Ba2Mg4Ge3Si [P-4m2] by r²SCAN => permittivity at 633 nm (ε1) 10, permittivity at 633 nm (ε2) 9.6
GaN(0001̄) covered by V by r2SCAN with HSE06 band edges (remark: this method failed its lab check) => electron barrier 0.48 eV, hole barrier 2.67 eV
Fr2CuAsS4 [P-1] by r2SCAN+rVV10 => mean Bader charge (Fr) 0.82 e, mean Bader charge (Cu) 0.53 e, mean Bader charge (As) 1.16 e, mean Bader charge (S) -0.83 e
chalcopyrite cadmium germanium phosphide, hydrogen at an interstitial site (Hᵢ), under the most favorable growth conditions for the defect by r2SCAN with HSE06 band edges (remark: further charges may be stable) => formation energy with Fermi level in mid gap 1.48 eV
Ca₃Ta₂O₈ [I4₁/a] by HSE06 => volume 13.2 Å³/atom
neodymium sesquitelluride (101) [Pnma], outermost layer Te, subsurface Te and Te by r2SCAN+rVV10 (remark: 4f levels left out) => tensile surface stress averaged over directions 0.7 N/m
Sb₄Te₃ [R3̄m], at a temperature of 300 K by r2SCAN+rVV10 => median speed (heat carriers along the best direction) 1.0 km/s, median lifetime (heat carriers along the best direction) 7.6 ps
CsK₄Pd₃F₁₂ [Im3̄] by r²SCAN => electrons per atom (filled shells, F 2p) 5.7, band centre from the Fermi level (filled shells, F 2p) -3.43 eV
K₂NpI₄Cl₂ [C2/m] by r2SCAN+rVV10 => distance to the next valence band of its spin 0.00 eV
Ba₃Pd₂O₇ [I4/mmm] by r²SCAN => volume 14.6 Å³/atom
La2Co2Rh3B4 [Fmmm], (133) surface by r²SCAN => work function 3.55 eV
Ac₂Al₃Si [Pmm2] by r²SCAN => interband ε2 (3 eV) 16, interband ε2 (5 eV) 6.6
C20F18N4 [P-1] by DD-RSH-CAM => calculated band gap 4.89 eV
amorphous SiO (atomic ratio Si:O = 33.3:66.7), calcium at an interstitial site (Caᵢ), avg. over sites by r²SCAN (remark: the same calculation in HSE06 failed its lab check; a learned potential made the glass) => transition level above valence band (+2/+1) 4.42 eV, transition level above valence band (+1/0) 3.75 eV, transition level above valence band (+2/0) 4.09 eV
amorphous Co–Si–P (62 at.% Co, 14 at.% Si and 24 at.% P) by r²SCAN (remark: a learned potential made the glass) => harmonic heat capacity (100 K) 0.229 J/(g K), harmonic heat capacity (150 K) 0.332 J/(g K), harmonic heat capacity (200 K) 0.394 J/(g K), harmonic heat capacity (250 K) 0.432 J/(g K), harmonic heat capacity (300 K) 0.455 J/(g K), harmonic heat capacity (400 K) 0.482 J/(g K)
ZnIn4P4Te [R3m] by SevenNet-0 (machine-learned potential) => elastic constant C44 21.10 GPa, Poisson's ratio (Hill average) 0.297, longitudinal speed of sound in a polycrystal 4.255 km/s, transverse speed of sound in a polycrystal 2.284 km/s, elastic Debye temperature 253.0 K
Ir₂ZnAl [P4/mmm] by rev-vdW-DF2 => density of states within about 0.2 eV of the Fermi level 0.253 states/eV per atom, mean Fermi velocity 8.653 10⁵ m/s, shear modulus (Hill average) 110.1 GPa, Young's modulus (Hill average) 283.5 GPa, elastic constant C11 345.9 GPa, elastic constant C12 161.4 GPa
thallium pentasulfide [P2₁2₁2₁] by r2SCAN+rVV10 => electron density of states mass 2.0 m_e, effective density of conduction states at 300 K 7e+19 per cm³, distance to the next conduction band 0.05 eV, hole mass 2.6 m_e, hole density of states mass 5.1 m_e, effective density of valence states at 300 K 2.9e+20 per cm³
Ti3C2Si [P63/mmc], +3% biaxial strain in the (10-10) plane, other dimensions held by HSE06 => calculated band gap 0.00 eV; vs measured: unstrained Ti3C2Si (P63/mmc): band gap = 0 eV (a metal, no gap)
wolframite InTaO4 [P2/c], O 1s core level, reference: IrO2, in space group 136 by r²SCAN => binding energy from the valence band top 527.90 eV, binding energy shift -2.10 eV, initial state part of the shift -3.59 eV, screening part of the shift 1.49 eV
Pd₅B₂(100)/SrTiO₃(110) junction by r2SCAN+rVV10 (remark: this method failed a lab check: work of separation) => work of separation 1.26 J/m²
trirutile-type magnesium bismuthate by r2SCAN with HSE06 band edges => p type limit above valence band 1.08 eV, n type limit below conduction band -1.68 eV
rhombohedral B1 Co1 O3 [R-3c], samarium replacing cobalt, in equilibrium with the competing phases the host would decompose into by r2SCAN with HSE06 band edges => formation energy with Fermi level in mid gap 3.55 eV
CdZn₂AsI₃ [Pm] by r2SCAN+rVV10 => calculated least direct gap 1.87 eV, calculated band gap with spin-orbit coupling 1.77 eV